First-principles data

self-consistent phonons (a learned potential corrected by r2SCAN, on DFT's structure as the potential relaxed it when warm) predicts that SrInSn (P6$_{3}$mc, No. 186) (temperature: 300) has a vibrational entropy at 300 K from SCPH with an r2SCAN-corrected machine-learning potential of 141.9 J/(mol K), a dynamical stabilization temperature (SCPH, r2SCAN-corrected potential) of 0.0 K and a degree of anharmonicity σ at 300 K from SCPH with a machine-learned potential corrected to r2SCAN, neglecting zero-point vibrations of 0.54.

self-consistent phonons (a learned potential corrected by r2SCAN, on DFT's structure as the potential relaxed it when warm) predicts that Cs$_{2}$LaIO$_{6}$ (Fm$\bar{3}$m, No. 225) (temperature: 300) has a vibrational entropy at 300 K from SCPH with an r2SCAN-corrected machine-learning potential of 247 J/(mol K) and a dynamical stabilization temperature (SCPH, r2SCAN-corrected potential) of 0.0 K.

self-consistent phonons (a learned potential corrected by r2SCAN, on DFT's structure as the potential relaxed it when warm) predicts that scheelite strontium tungstate (SrWO4) (temperature: 300) has a vibrational entropy at 300 K from SCPH with an r2SCAN-corrected machine-learning potential of 136.2 J/(mol K) and a dynamical stabilization temperature (SCPH, r2SCAN-corrected potential) of 0.0 K. Experiment gives it a standard entropy of 134 J/(mol K) (298 K).

self-consistent phonons (a learned potential corrected by r2SCAN+rVV10, on DFT's structure as the potential relaxed it when warm) predicts that rock-salt thallium chloride (TlCl) (Fm$\bar{3}$m, No. 225) (temperature: 300) has a vibrational entropy at 300 K from SCPH with an r2SCAN-corrected machine-learning potential of 111.6 J/(mol K) and a dynamical stabilization temperature (SCPH, r2SCAN-corrected potential) of 0.0 K. In experiments on TlCl (Pm-3m), the standard entropy is 111.3 J/(mol K) (298.15 K, evaluated compilation).

self-consistent phonons (a learned potential corrected by r2SCAN, on DFT's structure as the potential relaxed it when warm) gives Ba$_{2}$GaTaO$_{6}$ (Fm$\bar{3}$m, No. 225) (temperature: 300) a vibrational entropy at 300 K from SCPH with an r2SCAN-corrected machine-learning potential of 222 J/(mol K) and a dynamical stabilization temperature (SCPH, r2SCAN-corrected potential) of 0.0 K.

self-consistent phonons (a learned potential corrected by r2SCAN+rVV10, on DFT's structure as the potential relaxed it when warm) predicts that TlInBr$_{2}$ (Fm$\bar{3}$m, No. 225) (temperature: 300) has a vibrational entropy at 300 K from SCPH with an r2SCAN-corrected machine-learning potential of 238.0 J/(mol K).

self-consistent phonons (a learned potential corrected by r2SCAN, on DFT's structure as the potential relaxed it when warm) gives sulvanite-type copper vanadium selenide (Cu3VSe4) (temperature: 300) a vibrational entropy at 300 K from SCPH with an r2SCAN-corrected machine-learning potential of 272.0 J/(mol K), a dynamical stabilization temperature (SCPH, r2SCAN-corrected potential) of 0.0 K and a degree of anharmonicity σ at 300 K from SCPH with a machine-learned potential corrected to r2SCAN, neglecting zero-point vibrations of 0.23.

self-consistent phonons (a learned potential corrected by r2SCAN, on DFT's structure as the potential relaxed it when warm) gives skutterudite Sn$_{3}$Ir$_{2}$Se$_{3}$ (R$\bar{3}$, No. 148) (temperature: 300) a vibrational entropy at 300 K from SCPH with an r2SCAN-corrected machine-learning potential of 279.2 J/(mol K), a dynamical stabilization temperature (SCPH, r2SCAN-corrected potential) of 0.0 K and a degree of anharmonicity σ at 300 K from SCPH with a machine-learned potential corrected to r2SCAN, neglecting zero-point vibrations of 0.15.